Computed values

PET-OMat-S (machine-learned potential) predicts that TaNb2VC4 (P3m1) (on the lattice of TaNb2SiC4) has a lowest optical phonon at the zone centre (negative if imaginary) of 57.05 cm⁻¹.

HSE06 predicts that nickel gallate (NiGa2O4) (R3m, no. 160) has a calculated least direct gap of 2.95 eV. In the lab, NiGa2O4 (alloy, Fd-3m) shows a band gap of 3.8 eV (film, spectroscopic ellipsometry).

r2SCAN gives Mn2Au (I4/mmm, no. 139) a resistivity times mean free path along worst axis of 70.0 ×10⁻¹⁶ Ω m².

r²SCAN+rVV10 gives CdHg2Mn2O5 (R3m, no. 160) (fixed CdHg2Zn2O5 cell) a net magnetic moment of 0.94 μB/atom.

r2SCAN gives Ca3Al2As4 (Pnnm) (at 600 K) a median speed (heat carriers along the best direction) of 2.1 km/s and a median lifetime (heat carriers along the best direction) of 4.1 ps.

r²SCAN+rVV10 gives TlInTe2(211) with a HoTe(100) overlayer (remark: this method failed a lab check: work of separation) a work of separation of 0.770 J/m².

r²SCAN+rVV10 predicts that TiN(001)/LaAlO3(11−20) has a spacing of 2.02 Å.

r2SCAN gives Cs4SrMg3F12 (R-3m, no. 166) a calculated least direct gap of 7.72 eV.

r²SCAN with HSE06 band edges gives P substituting for S (P(S)) in hafnium disulphide (HfS2) (Fd-3m, no. 227) (remark: further charges may be stable) a transition level above valence band (+3/-1) of 0.75 eV and a transition level below conduction band (+3/-1) of 0.68 eV.

r2SCAN gives LuZnSn2 (P4/nmm, no. 129) a states at Fermi level with spin-orbit coupling of 0.38 per eV per atom.

r²SCAN+U shifted to the HSE06 gap gives Sr2CrSnO6 (P4/mmm, no. 123) a calculated onset above band gap of 0.17 eV, an onset of direct absorption at 10 per μm of 3.50 eV, a direct absorption at 589 nm of 0.00 per μm and an efficiency of an ideal solar cell 0.5 μm thick by direct absorption of 8.2 %.

PBEsol gives a (100)-oriented surface of BaRhPdSb2 (P4/nmm, no. 129) (d_slab = 9.4 Å) a work function of 3.87 eV.

r²SCAN+rVV10 gives CuBSe2(101) with a Si(110) overlayer, fit 2 a work of separation of 1.46 J/m², a shortest distance across of 2.19 Å and an interface dipole of 0.513 eV.

r2SCAN predicts that Zr5Bi (Cmmm) has a resistivity times mean free path along worst axis of 21.6 ×10⁻¹⁶ Ω m² and a spin polarisation of current of -1 %.

r²SCAN+rVV10 predicts that InGaSe3 (Cc, no. 9) has a hole mass (at 2° from the normal to the ab plane) of 0.25 m_e, a hole mass (at 2° from a) of 2.2 m_e and a hole mass (along b) of 2.4 m_e.

r2SCAN predicts that Fe2Co3Ir2 (C2/m, no. 12) has a magnetisation of 1.63 T and a spin polarisation at Fermi level of -45 %.

r2SCAN gives Ba2SrSc2O6 (I4/mmm, no. 139) (600 K) a lattice thermal conductivity (a) of 2.6 W/(m K), a lattice thermal conductivity (b) of 2.6 W/(m K) and a lattice thermal conductivity (c) of 1.4 W/(m K).

BEEF-vdW predicts that ordered PbSnS0.5Se1.5 (Pmm2, no. 25) (+1.5% strain along the [010] axis, no transverse cell relaxation) has a calculated smallest direct gap of 0.311 eV.

LDA gives La2Ir3RhGe4 (P-4m2, no. 115) (remark: doubtful: the k-mesh, or the interpolation on it, may be too coarse) a density of states within about 0.2 eV of the Fermi level of 0.569 states/eV per atom.

r2SCAN gives ScAu2Zn2Ga2 (R-3m, no. 166) an absorption of a small sphere in water (400 to 700 nm) of 16 μm²/μm³ and an absorption of a small sphere in water (700 to 1350 nm) of 5.9 μm²/μm³.

r²SCAN+U predicts that Li3Fe(BO3)2 (P-1, no. 2) has an electron density of states mass of 34 m_e, an effective density of conduction states at 300 K of 5e+21 per cm³, a distance to the next conduction band of its spin of 0.00 eV, a hole mass of 17 m_e, a hole density of states mass of 14 m_e and an effective density of valence states at 300 K of 1.3e+21 per cm³.

r2SCAN gives Np2AmO6 (P-3m1, no. 164) a formation energy of -3.51 eV/atom.

r2SCAN gives PtAs2 (Pa-3) (at 600 K) a cubic forces at classical thermal displacements percent of harmonic of 16, a four phonon percent of heat carrying phonons scattering of 5 and a tunnelling percent of conductivity of 1.

optB88-vdW predicts that zirconium tin carbide MAX phase has a bulk modulus of 132 GPa.

r²SCAN+rVV10 gives LaGaTe2 (P2_1/m, no. 11) a field gradient Vzz (La) of -1.63 ×10²¹ V/m², a field gradient's asymmetry (La) of 0.49, a quadrupole coupling size (La) of 8.14 MHz, a highest NQR line (La) of 1.70 MHz, a field gradient Vzz (Ga) of -10.1 ×10²¹ V/m² and a field gradient's asymmetry (Ga) of 0.28.

Boltzmann equation in r²SCAN gives rutile manganese difluoride (P4_2/mnm, no. 136) (temperature: 300) (remark: without scattering by spins) a mean lattice thermal conductivity in r2SCAN at 300 K of 6.77 W/(m K), a lattice thermal conductivity in its worst direction at 300 K by the Boltzmann equation in r2SCAN of 5.94 W/(m K) and a ratio of the best direction's lattice thermal conductivity to the worst's at 300 K by the Boltzmann equation in r2SCAN of 1.42. Experiment gives MnF2 (P42/mnm) a thermal conductivity of 7.7 W/(m K) (single crystal, along a, 300 K).

r2SCAN gives Mg3Ga2 (Immm, no. 71) a colour CIELAB (L*) of 90, a colour CIELAB (a*) of -4, a colour CIELAB (b*) of -3 and a colour CIELAB (C*) of 5.

r²SCAN shifted to the HSE06 gap gives LiEuBS3 (Pnma) a refractive index at long wavelengths of 2.29, an electronic permittivity of 5.24, a refractive index at 589 nm of 2.76, a birefringence at long wavelengths of 0.037, a birefringence at 589 nm of 0.256 and an onset of direct absorption at 1 per μm of 2.02 eV.

r²SCAN+U predicts that monoclinic titanium monoxide (600 K) has a median free path (heat carriers) of 28 nm, a median speed (heat carriers) of 4.2 km/s and a median lifetime (heat carriers) of 5.6 ps.

r2SCAN gives Ag4MnSb2S6 (P2_1/c, no. 14) a rms displacement along one axis at 0 K (Ag) of 0.056 Å, a rms displacement along one axis at 0 K (Mn) of 0.054 Å, a rms displacement along one axis at 0 K (Sb) of 0.041 Å and a rms displacement along one axis at 0 K (S) of 0.055 Å.

GFN1-xTB (tight binding) gives GeSi2 (P-3m1, no. 164) (at a pressure of 1.5 GPa) a calculated smallest direct gap of 0.818 eV.

r²SCAN+rVV10 gives CsEuZnSe3 (Cmcm, no. 63) a shear modulus of 15.0 GPa, a Young's modulus of 37.5 GPa, a Poisson ratio of 0.25, a density of 5.28 g/cm³, a hydrostatic bulk modulus of 24.1 GPa and a universal anisotropy index of 1.3.